Measurements on TaSe2 (1T, commensurate CDW (star-of-David), triclinic AC stacking, P-1) find a Debye temperature of 206 K (single crystal, calorimetric, specific heat). With r2SCAN+rVV10, we obtain for monoclinic tantalum(IV) selenide (Pm, no. 6) a bulk/shear modulus ratio of 1.59, a longitudinal acoustic velocity of 3.21 km s⁻¹, a shear sound velocity of 1.88 km s⁻¹, an average sound velocity of 2.08 km s⁻¹, a Debye temperature θ_D of 220 K and an amorphous limit of the lattice thermal conductivity of 0.49 W m⁻¹ K⁻¹.
With r2SCAN with HSE06 band edges, we obtain for an In_i center in spinel magnesium thioindate (remark: further charges may be stable) an emission FWHM at room temperature for hole capture in charge state +2 of 0.36 eV.
With r2SCAN, we obtain for hexagonal IrB3 (P-6m2, no. 187) a plasma energy of 7.11 eV, a v_F,rms of 6.81 ×10⁵ m/s, a resistivity–mean free path product (ρλ) of 6.95 ×10⁻¹⁶ Ω m², a lowest free-carrier plasma energy of 5.24 eV, a maximum Drude plasma frequency of 9.84 eV and a product of resistivity and electron mean free path along the most favourable axis of 3.89 ×10⁻¹⁶ Ω m².
With r2SCAN+rVV10 with HSE06 band edges, we obtain for R-3m RbLuO2(0001) on Pmc21 AlInN2(100) [wurtzite (11-20)] a valence band discontinuity ΔE_v (positive if higher in the film) of 2.01 eV and a conduction band discontinuity ΔE_c (positive if higher in the film) of 4.67 eV.
With r2SCAN with HSE06 band edges, we obtain for a La_Sr center in monoclinic double perovskite Sr2InNbO6 (remark: further charges may be stable) a number of unpaired electrons in the +1 charge state of 0.00 and a number of unpaired electrons in the 0 charge state of 1.
With r2SCAN, we obtain for monoclinic Ni7Pd3 (C2/m, no. 12) an elastic shear modulus of 80 GPa.
With r2SCAN+rVV10, we obtain for fcc Ac(110) on a perovskite YScO3(001) substrate (remark: this method failed a lab check: work of separation) a work of separation of 1.36 J/m2.
Calculations on tetragonal Ba3TiS5(001) on a cubic BaSnO3(100) substrate with r2SCAN+rVV10 yield a work of separation of 1.15 J/m2, a d_min (film–substrate) of 2.35 Å and an interfacial dipole of 0.808 eV.
Calculations on negative charge carriers (e⁻) in tetragonal HgCdTe2 (P-4m2, no. 115) with r2SCAN with spin–orbit coupling (remark: The undoped crystal's own electrons and holes change the coefficient by 10 μV/K or more up to 10¹⁸ per cm³ at 600 K and up to 10¹⁹ at 900 K, and the second set's often at heavier doping and lower temperature too. Those values hang on the gap, and on giving electrons and holes the same relaxation time. r2SCAN usually makes a gap too narrow. HSE06 gives these bands a gap of 0.45 eV) yield a 600 K Seebeck coefficient when doped to 1e+18 carriers per cubic centimeter of -107 μV/K and a 600 K Seebeck coefficient when doped to 1e+19 carriers per cubic centimeter of -77 μV/K.
With r2SCAN+rVV10, we obtain for a-(GeO2)0.392(SiO2)0.342(B2O3)0.146(P2O5)0.12 (remark: a learned potential made the glass; the cells have voids) an average B Born effective charge Z* of 2.26 e, an average Ge Born effective charge Z* of 3.36 e, an average O Born effective charge Z* of -1.58 e, an average P Born effective charge Z* of 3.51 e and an average Si Born effective charge Z* of 3.38 e.
Calculations on monoclinic C16H9ClF3N3O2 (Pc, no. 7) with r2SCAN+rVV10 yield a density-of-states mass of conduction electrons of 7.9 m_0, a N_c at room temperature of 5.6e+20 per cm³, an energy difference between the first and second conduction bands of 0.00 eV, a m_h of 5.9 m_0, a m_h* (DOS) of 6.6 m_0 and a valence band effective density of states N_v at room temperature of 4.2e+20 per cm³.
With r2SCAN+U+rVV10, we obtain for CrCl3 (C2/m) (at 600 K) a median mean free path of heat carriers of 15 nm, a median speed of heat-carrying phonons of 2.7 km s⁻¹ and a median phonon lifetime (heat-carrying modes) of 4.7 ps.